Computed values

At the DFT-r2SCAN level, Na3PaNp2N6 (C2/m) shows a magnetization of 0.25 T.

According to DFT-r2SCAN, Ta2FeNiSn2 (I-42d, No. 122) has a hydrostatic pressure coefficient of the energy gap of 2.4 meV/GPa, a calculated band-gap deformation potential dE_g/d ln V of -0.42 eV, a calculated derivative of the smallest direct gap with respect to ln V of -0.47 eV and an incompressibility K of 174 GPa.

According to DFT-r2SCAN, YScMn2Si2 (P4mm, No. 99) has an imaginary part of the interband dielectric function at 3 eV of 12 and an imaginary part of the interband dielectric function at 5 eV of 8.6.

At the DFT-PBEsol level, Y2Sc2CAs2 (I4/mmm, No. 139) shows a c33 of 202.6 GPa, a c44 of 37.75 GPa, a Poisson's ratio (Voigt–Reuss–Hill average) of 0.249, a longitudinal sound velocity vl (polycrystalline) of 5.818 km s⁻¹, a transverse wave speed cT in a polycrystalline solid of 3.363 km s⁻¹ and a Debye temperature (elastic) of 412.4 K.

According to r²SCAN+rVV10 with HSE06 band edges, Se vacancy in PbSe (Cmcm) (in the growth that favours it most) (remark: further charges may be stable) has a ΔHf (EF = E_VBM + Eg/2) of 0.66 eV.

At the r²SCAN+rVV10 level, NdYNBr3 (C2/m, No. 12) shows a ΔHf of -2.12 eV per atom.

At the r²SCAN+U level, Ca2MnO3 (Immm, No. 71) shows a single-crystal elastic constant C11 of 241 GPa, a single-crystal elastic constant C12 of 73.4 GPa, a single-crystal elastic constant C13 of 77.7 GPa, a single-crystal elastic constant C22 of 230 GPa, a single-crystal elastic constant C23 of 72.3 GPa and a single-crystal elastic constant C33 of 236 GPa.

At the DFT-PBEsol level, MnNiS2O8 (P-3m1, No. 164) shows a ΔHf of -1.23 eV per atom.

According to r²SCAN+SOC, Sr2Cu3O4Br2 (I4/mmm, No. 139) has a spin magnetization of 0.06 T.

According to r²SCAN+rVV10 shifted to the HSE06 gap, Nb3TeI4Cl3 (P3m1, No. 156) has a calculated onset energy in excess of the band gap Eg of 0.01 eV, a direct absorption edge (α = 10 μm⁻¹) of 1.80 eV, an absorption coefficient at 589 nm from direct transitions of 2.1 per μm and an ideal solar conversion efficiency of a 0.5 micron thick PV cell without phonon-assisted absorption of 30.4 %.

At the DFT-r2SCAN level, Rh6PdPt (C2/m, No. 12) shows a N(EF) with SOC of 1.36 per eV per atom.

At the HSE06+SOC level, holes in CaBi3O6 (R-3) shows a maximum PF/τ at 300 K of 1.3 ×10¹⁰ W/(m K² s), a maximum PF/τ at 600 K of 4.0 ×10¹⁰ W/(m K² s) and a maximum PF/τ at 900 K of 6.2 ×10¹⁰ W/(m K² s).

At the r²SCAN+rVV10 with HSE06 band edges level, V_Ba in Ba4O3 (P-43m, No. 215) (optimal growth conditions for forming the defect) (remark: further charges may be stable) shows an E_f(q = -1, EF = E_VBM) of 2.38 eV and an E_f(q = -2, EF = E_VBM) of 2.74 eV.

At the DFT-r2SCAN level, Ta4FeRu3 (I4/mmm, No. 139) shows a bare intraband plasma frequency ħω_p of 4.27 eV, a lowest bare plasma energy over all polarisations of 3.65 eV, a lowest plasmon energy of 16.45 eV, a fraction of incident sunlight absorbed by an opaque specimen of 42 %, a light transmittance τv of a 10 nm layer of 18 % and an energy width ΔE of the hyperbolic window of 0.00 eV.

According to r²SCAN+U, Fr2Li2CoO4 (P-1, No. 2) has an energy above the ground-state hull of 10 meV per atom, a D_calc of 6.15 g/cm^3 and a formation energy per atom including spin-orbit coupling of -1.565 eV per atom.

According to DFT-r2SCAN, BaLaPd2In4 (Amm2, No. 38) (remark: metallic, and in good metals electrons carry most of the heat) has a K/G of 2.80, a longitudinal acoustic velocity of 3.21 km s⁻¹, a sound velocity vT (shear mode) of 1.58 km s⁻¹, an average acoustic velocity of 1.78 km s⁻¹, a Debye temp. of 180 K and a minimum phonon thermal conductivity of 0.41 W/(m K).

At the DFT-r2SCAN level, SrTiNiP2 (I-4m2, No. 119) shows an imaginary part of the interband dielectric function at 3 eV of 9.9 and an imaginary part of the interband dielectric function at 5 eV of 8.9.

At the r²SCAN+rVV10 level, a film of MgS(100) on YFeO3(100) shows a work per unit area to separate the interface into two free surfaces of 0.805 J m-2, a shortest film–substrate distance of 2.10 Å and an interfacial dipole of 0.253 eV.

At the DFT-HSE06 level, Sr3US7 (Imm2, No. 44) shows a calculated VBM–CBM gap of 2.11 eV.

According to r²SCAN+U, K3Sr2MoO6 (C2/m, No. 12) has an electric field gradient Vzz at Sr of 9.50 ×10²¹ V/m², an asymmetry parameter η of the Sr EFG tensor of 0.13, a magnitude of the Sr quadrupole coupling constant of 70.1 MHz, a highest NQR transition frequency for Sr of 11.7 MHz, an electric field gradient Vzz at Mo of 4.96 ×10²¹ V/m² and an asymmetry parameter η of the Mo EFG tensor of 0.08.

According to r²SCAN+U, BiCoSbO6 (P4_2nm, No. 102) has a phonon contribution to the Helmholtz free energy (T = 50 K) of 66 meV per atom, a phonon contribution to the Helmholtz free energy (T = 100 K) of 65 meV per atom, a phonon contribution to the Helmholtz free energy (T = 200 K) of 56 meV per atom, a phonon contribution to the Helmholtz free energy (T = 298 K) of 40 meV per atom, a phonon contribution to the Helmholtz free energy (T = 600 K) of -46 meV per atom and a phonon contribution to the Helmholtz free energy (T = 1000 K) of -215 meV per atom.

According to DFT-r2SCAN, nickeline (nickel arsenide) (P6_3/mmc, No. 194) has a Ni–As nearest-neighbor distance of 2.43 Å.

According to DFT-r2SCAN, BaLaMg10 (Pmmm, No. 47) has a magnitude of the La quadrupole coupling constant of 5.71 MHz and a highest NQR transition frequency for La of 1.16 MHz.

At the HSE06+SOC level, electron transport in Na2PdP2O7 (C2/c, No. 15) (remark: The electrons are so heavy that they may hop rather than move in bands, which the calculation assumes) shows a S (900 K, doping 1e+18 cm⁻³) of -774 uV/K, a S (900 K, doping 1e+19 cm⁻³) of -576 uV/K, a S (900 K, doping 1e+20 cm⁻³) of -377 uV/K and a S (900 K, doping 1e+21 cm⁻³) of -172 uV/K.

According to DFT-r2SCAN, Nb7Mo (P4/mmm, No. 123) has a cell parameter a of 3.274 Å, a c-axis lattice parameter of 13.17 Å, a D_calc of 8.776 g/cm^3, an average nearest-neighbor distance of 2.824 Å, a min. Nb–1NN distance of 2.798 Å and a first-shell Nb bond distance (max.) of 3.346 Å.

At the DFT-HSE06 level, Sr2YReO6 (P2_1/c, No. 14) shows a calculated VBM–CBM gap of 1.36 eV.

At the DFT-HSE06 level, LiNbWO6 (P-42_1m, No. 113) shows a cell parameter a of 4.677 Å, a c-axis lattice parameter of 9.291 Å, a D_calc of 6.204 g/cm^3 and an average nearest-neighbor distance of 1.881 Å. Measurements on it find a = 4.682, c = 9.275 Å (diffraction).

According to r²SCAN+rVV10 shifted to the HSE06 gap, GdCl4 (C2/m, No. 12) has a refractive index at 589 nm for light polarized along b of 1.69, a RI at 589 nm (40° from the c axis) of 1.70 and a 589 nm refractive index along an indicatrix axis inclined at 30° to a of 1.85.

At the GFN1-xTB (tight binding) level, zinc-blende GeC (F-43m) shows a mh* (harmonic average over directions) of 0.433 m_0.

According to DFT-r2SCAN, TmNi4P2 (P4_2/mnm, No. 136) has a phonon energy ħω below which 50% of the resistivity ρ(77 K) arises of 18 meV.

According to DFT-r2SCAN, Mg2NbN3 (Cmcm, No. 63) has a D_calc of 4.86 g/cm^3, an energy above the lowest-energy combination of other phases of 175 meV per atom and a cohesive energy of the solid of 5.10 eV per atom.

At the DFT-r2SCAN level, Y2Ni2Ga (C2/c, No. 15) shows an ε′(633 nm) of -3.8 and an absorptive part ε2 of the complex permittivity for 633 nm light of 18.